How well do first-principles methods describe rock-salt PbSe (Fm-3m)?

Heat capacity at 300 K: calculated: r²SCAN+rVV10, quasi-harmonic to first order, at constant pressure, with the electrons' part, if any 51.2 J/(K mol PbSe); DFT-PBE 51.78 J/(K mol PbSe); DFT-PBEsol 51.04 J/(K mol PbSe); PET-OMAD-S (machine-learned potential) 51.36 J/(K mol PbSe); DFT (LDA) 50.48 J/(K mol PbSe); r²SCAN+rVV10 51.2 J/(K mol PbSe) | measured: 50.3 J/(mol K) (heat capacity, NaCl type, 300 K); 12.003 cal/(mol K) (heat capacity, 298 K); 50.6 J/(mol K) (heat capacity, single crystal, 298.15 K, evaluated from fit to measured data); 50 J/(mol K) (heat capacity, rock salt, ceramic, 295 K, PPMS calorimetry)
Grüneisen parameter at 300 K: calculated: PET-OMAD-S (machine-learned potential) 2.192; DFT-PBE 2.436; DFT-PBEsol 2.056; r²SCAN+rVV10 2.33; DFT (LDA) 1.962; r²SCAN+rVV10, quasi-harmonic to first order 2.33 | measured: 1.65 (NaCl type); 2 (powder, 298 K, thermodynamic)
Longitudinal speed of sound: calculated: DFT-r2SCAN 3.363 km/s; PET-OMAD-S (machine-learned potential) 3.027 km/s; DFT-PBEsol 3.357 km/s; DFT-PBE 3.246 km/s; rVV10+SOC 3.24 km/s; AM05 3.297 km/s; rev-vdW-DF2 3.306 km/s; SevenNet-0 (machine-learned potential) 2.896 km/s; DFT-HSE06 3.353 km/s; DFT (LDA) 3.437 km/s; vdW-DF-cx 3.349 km/s; revPBE 3.172 km/s; SevenNet-l3i5 (machine-learned potential) 3.069 km/s; optB88-vdW 3.257 km/s | measured: 3220 m/s, or 3.22 km/s (NaCl type); 3200 m/s, or 3.2 km/s (300 K, ultrasonic pulse-echo)
Entropy at 300 K: calculated: DFT-PBE 104.6 J/(K mol PbSe); DFT-PBEsol 101.4 J/(K mol PbSe); PET-OMAD-S (machine-learned potential) 105.3 J/(K mol PbSe); DFT (LDA) 98.52 J/(K mol PbSe) | measured: 105 J/(mol K) (standard entropy, 298.15 K); 102.5 J/(mol K) (standard entropy, clausthalite, 298.15 K); 24.5 cal/(mol K) (standard entropy, NaCl type, 298 K); 97.9 J/(mol K) (standard entropy, clausthalite, 298 K)
C12: calculated: DFT-HSE06 13.18 GPa; r²SCAN+D4 11.5 GPa; HSEsol 12.7 GPa; PET-OMAD-S (machine-learned potential) 9.79 GPa; revPBE 12.17 GPa; DFT (LDA) 11.92 GPa; revPBE+D3 7 GPa; SevenNet-l3i5 (machine-learned potential) 17.73 GPa; PBE0 13.7 GPa; WC 11.97 GPa; CHGNet 0.3.0 (machine-learned potential) 30.9 GPa; MACE-MPA-0 (machine-learned potential) 16.83 GPa; DFT-PBE 12.39 GPa; vdW-DF3-opt2 10.7 GPa | measured: 19.8 GPa (rock salt, 195.8 K); 19.3 GPa (300 K); 19 GPa (cubic); 19.7 GPa (rock salt, 77.4 K)
Band gap: calculated: GW (G0W0 from HSE06) 0.94 eV; GW (G0W0 from r²SCAN) 0.74 eV; M11 4.82 eV; GW (G0W0 from PBE) 0.60 eV; mBJ 0.86 eV; revPBE 0.35 eV; PBE0 1.35 eV; DFT-PBEsol 0.17 eV; GW (G0W0 from PBEsol) 0.70 eV; QSGW, on the r²SCAN+rVV10 structure 1.00 eV; DFT-r2SCAN 0.66 eV; B3LYP 1.44 eV; B3PW91 1.13 eV; DFT (LDA) 0.22 eV | measured: 0.28 eV (cubic); 0.26 eV (295 K, optical absorption edge)
Static dielectric constant: calculated: HSEsol 226; r²SCAN+D3 219; r²SCAN+rVV10 198; DFT-r2SCAN 172; PBE+D3 146; HSE06+D3 130; DFT-PBE 370; r²SCAN and r²SCAN+rVV10 195; r²SCAN+D4 259; revPBE+D3 118 | measured: 206 (cubic, low-frequency limit); 280 (halite); 250 (298 K, from measured phonon frequencies via Lyddane-Sachs-Teller relation); 284
Lattice thermal conductivity at 300 K: calculated: Slack's formula on r²SCAN's elastic constants 9.6 W/(m K); Boltzmann equation in PBEsol 1.9 W/(m K); DFT-PBEsol 1.951 W/(m K) | measured: 0.017 W/(cm K), or 1.7 W/(m K) (thermal conductivity, 298 K, lattice part); 1.9 W/(m K) (thermal conductivity, single crystal, 295 K, less the electrons' part, laser flash); 2 W/(m K) (thermal conductivity, 300 K)
Volume: calculated: PET-OMat-S (machine-learned potential) 30.04 Å³/atom; DFT (LDA) 27.45 Å³/atom; r²SCAN+SOC 29.29 Å³/atom; DFT-r2SCAN 29.47 Å³/atom; vdW-DF-cx 29.34 Å³/atom; AM05 28.75 Å³/atom; SevenNet-0 (machine-learned potential) 30.12 Å³/atom; PET-OMat (a learned potential that was trained on PBE), at its own relaxed structure and not DFT's 30.03 Å³/atom; DFT-HSE06 29.38 Å³/atom; HISS 29.1 Å³/atom; DFT-PBE 30.03 Å³/atom; optB88-vdW 30.28 Å³/atom; vdW-DF3-opt2 29.11 Å³/atom; HSE12 29.32 Å³/atom | measured: 28.45 Å³/atom (120 K, diffraction); 28.71 Å³/atom (diffraction); 28.67 Å³/atom (298 K, diffraction)
Melting point: calculated: DFT-PBEsol 1274 K; DFT-r2SCAN 1304 K | measured: 1354 K (congruent)